First-principles data

LiSr<sub>2</sub>NH<sub>2</sub> (space group No. 62) by r2SCAN shifted to the HSE06 gap → long-wavelength refractive index 2.12, ε<sub>inf</sub> 4.51, optical constant n at 589 nm 2.34, static electronic birefringence 0.082, birefringence at 589 nm 0.139, direct absorption edge (α = 1 μm⁻¹) 2.56 eV
Fe<sub>4</sub>Be<sub>21</sub>B<sub>3</sub> (space group No. 166) by r²SCAN (remark: the magnetic order is undecided) → maximum local moment m<sub>max</sub> 2.19 μB, saturation magnetization 0.10 T, absolute spin polarisation at the Fermi level 20 %
CaCoIrAs<sub>2</sub> (space group No. 119) by r²SCAN → DOS at the Fermi level (SOC included) 0.39 per eV per atom
LaNi<sub>2</sub>Ge (space group No. 194) by r²SCAN → imaginary part of the interband dielectric function at 0.5 eV 47, imaginary part of the interband dielectric function at 0.75 eV 36, imaginary part of the interband dielectric function at 1 eV 17, imaginary part of the interband dielectric function at 1.25 eV 15, imaginary part of the interband dielectric function at 1.5 eV 16, imaginary part of the interband dielectric function at 2 eV 13
ZrNiGe<sub>2</sub>(113) surface (space group No. 129) by r²SCAN → work function Φ 4.1 eV
Y<sub>2</sub>Ga<sub>2</sub>Ge (space group No. 12) by r²SCAN → volume-specific absorption cross-section σ<sub>abs</sub>/V of a small sphere in H₂O (400–700 nm) 14 μm²/μm³, volume-specific absorption cross-section σ<sub>abs</sub>/V of a small sphere in H₂O (700–1350 nm) 6.4 μm²/μm³
AgCuCdSiTe<sub>4</sub> (space group No. 82) by r2SCAN+rVV10 → magnetic moment 0.0 μB per atom
Mg<sub>2</sub>TiTa<sub>2</sub>N<sub>6</sub> (space group No. 12), holes by r2SCAN+SOC (remark: The undoped crystal's own electrons and holes change the coefficient by 10 μV/K or more up to 10¹⁸ per cm³ at 900 K, and the second set's often at heavier doping and lower temperature too. Those values hang on the gap, and on giving electrons and holes the same relaxation time. r2SCAN usually makes a gap too narrow. HSE06 gives these bands a gap of 1.65 eV) → peak thermoelectric power factor per relaxation time at 300 K for a thermopower magnitude of 100 μV/K or more 18 ×10¹⁰ W/(m K² s)
sodium trithiophosphate (space group No. 36) by r²SCAN → cell volume per atom 20 A^3/atom [measured: volume = 20.36 Å³/atom (diffraction)]
Rb<sub>2</sub>Ag<sub>4</sub>S<sub>3</sub> (space group No. 12), substitutional fluorine on the sulfur site (F<sub>S</sub>), Wyckoff site 4i, x = 0.36, y = 0, z = 0.46 by HSE06 (remark: further charges may be stable) → (+1/-1) level relative to the valence band maximum 0.86 eV, (+1/-1) level's depth below the conduction band minimum 0.08 eV
Hf<sub>5</sub>Al<sub>2</sub>N<sub>3</sub> (space group No. 166) by PBEsol → density of states N(E) averaged over approximately E<sub>F</sub> ± 0.2 eV 0.341 states/eV per atom, G<sub>VRH</sub> 125.5 GPa, Hill-averaged Young's modulus 305.4 GPa, elastic tensor component C<sub>11</sub> 348.4 GPa, elastic tensor component C<sub>12</sub> 90.74 GPa, elastic tensor component C<sub>13</sub> 110.6 GPa
zinc metagermanate (space group No. 38) by HSE06 → theoretical energy gap 3.3 eV
BiInO<sub>2</sub>S (space group No. 99) by DD-RSH-CAM → theoretical direct band gap 3.699 eV
a-(HfO<sub>2</sub>)<sub>0.64</sub>(SiO<sub>2</sub>)<sub>0.22</sub>(ZrO<sub>2</sub>)<sub>0.14</sub> by r2SCAN+rVV10 (remark: a learned potential made the glass; this method failed its lab check; its conductivities tend to be low) → k<sub>AF</sub> (T = 100 K) 0.374 W/m·K, k<sub>AF</sub> (T = 150 K) 0.515 W/m·K, k<sub>AF</sub> (T = 200 K) 0.621 W/m·K, k<sub>AF</sub> (T = 250 K) 0.698 W/m·K, k<sub>AF</sub> (T = 400 K) 0.827 W/m·K, k<sub>AF</sub> (T = 500 K) 0.868 W/m·K
Sr<sub>7</sub>AuGa<sub>16</sub>Te<sub>16</sub>Se<sub>16</sub> (space group No. 3) by r²SCAN → cell volume per atom 30 A^3/atom
Cs<sub>2</sub>VI<sub>2</sub>Br<sub>4</sub> (space group No. 139) by r2SCAN+U+rVV10 → electron occupation of the 4p subshell per bromine atom 5.4, occupied Br 4p band center relative to the valence band maximum -2.17 eV
Sr<sub>2</sub>YAgSe<sub>4</sub> (space group No. 10) by r2SCAN+rVV10 → silver electric field gradient (V<sub>zz</sub>) 3.29 ×10²¹ V/m², η of the EFG at Ag 0.08, yttrium electric field gradient (V<sub>zz</sub>) -3.24 ×10²¹ V/m², η of the EFG at Y 0.50
TlYSe<sub>2</sub> (space group No. 166) by r2SCAN+rVV10 → Bader partial charge averaged over Tl sites 0.58 e, Bader partial charge averaged over Y sites 1.95 e, Bader partial charge averaged over Se sites -1.26 e
K2CdP2O7 (space group C2/c), at 300 K by r²SCAN → isochoric heat capacity per unit volume 2.12 MJ/(m³ K)
Nb<sub>3</sub>Al<sub>3</sub>C (space group No. 227) by r²SCAN → lowest antisite pair formation energy 2.15 eV
Rb<sub>3</sub>NiO<sub>2</sub> (space group No. 136) by r2SCAN+rVV10 → Bader partial charge averaged over Rb sites 0.78 e, Bader partial charge averaged over Ni sites 0.29 e, Bader partial charge averaged over O sites -1.31 e
Sc<sub>14</sub>ZrIn (space group No. 38) by r²SCAN → μ_Zr 0.15 μB
Lu4PuN5 (space group I4/mmm) by r²SCAN → absolute local spin moment on Pu including SOC 3.88 μB
niobium(110) on yttrium orthosilicate (−111) (X2 oxyorthosilicate type) by r2SCAN+rVV10 → vertical distance across the interface 1.50 Å